Computed values

At the LDA level, a sheet of 2H-WTe2 (P63/mmc) (1 layer) shows a surface EA of 3.68 eV.
According to rev-vdW-DF2, a sheet of β-InSe (P63/mmc) (3 layers) has a surface EA of 5.02 eV. As measured, InSe (layered, R3m) has a surface electron affinity of 4.45 eV (few layers).
At the HSE06 level, the zinc-blende aluminium antimonide(110) surface (4.4 Å thick layer) shows a surface EA of 3.53 eV. As measured, it has a surface electron affinity of 3.65 eV (single crystal, (110) face, photoelectric threshold minus gap).
According to r2SCAN, the (010) surface of LaSbO4 (Pbcn) (19.4 Å film) has a surface EA of 2.00 eV.
At the r2SCAN level, the WRuO4(001) surface (P-421m, tetragonal) (17.0 Å thick layer) shows a surface EA of 5.46 eV.
At the PBEsol level, the GaAl2AsSb2(010) surface (Imm2, orthorhombic) (6.4 Å thick layer) shows a surface EA of 4.69 eV.
At the PBE level, the zinc-blende SiGe(110) surface (hydrogen-terminated film, 17.7 Å thick) shows a surface EA of 3.54 eV.
At the PBEsol level, the GaAl2P2N(100) surface (Imm2, orthorhombic) (7.2 Å thick layer) shows a surface EA of 4.58 eV.